DFT results

Calculations on LuNaO2 (R-3m) with HSE06 yield a calculated least direct gap of 5.49 eV, a calculated band gap with spin-orbit coupling of 5.45 eV, a density of 7.22 g/cm³ and an energy above competing phases of -131 meV/atom.
Calculations on IrO4Pb (P1) with r²SCAN yield a formation energy of -0.91 eV/atom.
With vdW-DF-cx, we obtain for fluorine incorporated on the nitrogen sublattice in HfNZr2 (R-3m) (1 of 7 replaced) (remark: doubtful: it includes the strain energy of another functional's geometry) a substitution energy of 0.40 eV.
Calculations on n-type conduction in wurtzite CdS (P6_3mc) with HSE06 with spin–orbit coupling yield a Seebeck coefficient at 300 K (doping 1e+18 per cm³) of -272 μV/K, a Seebeck coefficient at 300 K (doping 1e+19 per cm³) of -105 μV/K and a Seebeck coefficient at 300 K (doping 1e+20 per cm³) of -28 μV/K.
Calculations on the (100) surface of BaAl4Sb2O12 (I4/m) (ending in 3 O over Al4Sb2O6) with r²SCAN yield a filled surface states above valence top of 0.90 eV, an empty surface states below conduction bottom of 0.78 eV and a tensile surface stress averaged over directions of 2.0 N/m.
With r²SCAN, we obtain for CdP2 (I4122) a mean on site force constant (Cd) of 79 N/m and a mean on site force constant (P) of 186 N/m.
Calculations on La2Ni2Zn (Immm) with r²SCAN yield a percent change of axes for 1 percent of volume (a) of 0.26, a percent change of axes for 1 percent of volume (b) of 0.41 and a percent change of axes for 1 percent of volume (c) of 0.33.
Calculations on 1T-IrTe2 with PBEsol with spin–orbit coupling yield a plasma energy of 4.6 eV, a root mean square Fermi speed of 0.56 ×10⁶ m/s, a coupling weighted logarithmic mean phonon energy of 11 meV, a coupling weighted root mean square phonon energy of 13 meV, a lambda times mean square phonon energy of 120 meV² and a phonon energy below which half of lambda lies of 10 meV. In experiments on IrTe2 (P-3m1), the plasma energy is 4.84 eV (single crystal, in the basal plane, 300 K, reflectance).